ordered Cu3Ta0.5Nb0.5S4 in P-4m2 was studied in r2SCAN, where its highest longitudinal-optic (LO) polar mode frequency equals 440 cm-1.

intermetallic ThAl2 in Fd-3m was studied in r2SCAN, where its compression modulus equals 86 GPa.

Within r2SCAN, LuCuO2 in P63/mmc is found to have a Pugh's ratio B/G of 3.45, a vl of 4.93 km/s, a shear-wave speed cs of 2.26 km/s, an average sound velocity of 2.54 km/s, a Debye characteristic temperature of 311 K and a κL,min of 0.89 W m-1 K-1.

Within r2SCAN, amorphous Ga0.3Ge0.08As0.14Se0.48 (remark: a learned potential made the glass) is found to have a low-frequency dielectric constant of 13.1.

Within r2SCAN, Sc5Si2Te in I4/mcm is found to have a net spin magnetic moment including spin–orbit interaction of 3.17 μB per formula unit.

the potassium silver iridium chloride K2AgIrCl6 in P-3m1 (ε_[1-100] = +0.5%, uniaxial) was studied in HSE06, where its lowest optical phonon frequency at Γ (imaginary shown as negative) equals -37.93 cm-1.

Within r²SCAN+rVV10, the lithium mercury tin selenide Li2HgSnSe4 in I-42m is found to have an EFG Vzz (Li) of -0.025 ×10²¹ V/m², an EFG asymmetry parameter η at the Li site of 0.00, a magnitude of e²qQ/h at the Li site of 0.024 MHz, a highest zero-field quadrupole resonance frequency of the Li nuclei of 0.012 MHz, an EFG Vzz (Sn) of -1.92 ×10²¹ V/m² and an EFG asymmetry parameter η at the Sn site of 0.00.

Within r2SCAN, intermetallic Sc8Ag2Sn in C2/m is found to have an occupation n_5p per Sn atom of 3.5 and an occupied Sn 5p band center relative to the Fermi level of -2.43 eV.

intermetallic SrCaPtAl in R3m was studied in MACE-MPA-0 (machine-learned potential), where its formation enthalpy equals -0.68 eV atom⁻¹.

MgTa2O6 in C2/m was studied in HSE06+BSE, where its binding energy of the lowest Q = 0 exciton equals 1.253 eV, its EX (lowest bright state) equals 4.858 eV and its refractive index at 589 nm including excitonic effects equals 2.095. Experiment gives MgTa2O6 (P42/mnm) a refractive index of 2.18 (along c, direct focusing in a polarizing microscope).

Conduction electrons in Bi10O12(SeO4)3 in C2 was studied in r²SCAN + SOC, where its thermopower S with 1e+18 carriers/cm³ at 600 K equals -602 μV/K, its thermopower S with 1e+19 carriers/cm³ at 600 K equals -404 μV/K, its thermopower S with 1e+20 carriers/cm³ at 600 K equals -209 μV/K and its thermopower S with 1e+21 carriers/cm³ at 600 K equals -44 μV/K.

Na2Sb4O7 in C2/c (300 K) was studied in r2SCAN, where its cubic-to-harmonic force ratio in percent at classical thermal displacements equals 17, its Γ_4ph as a percentage of Γ_total for heat-carrying phonons equals 16 and its coherence contribution to lattice thermal conductivity in percent equals 26.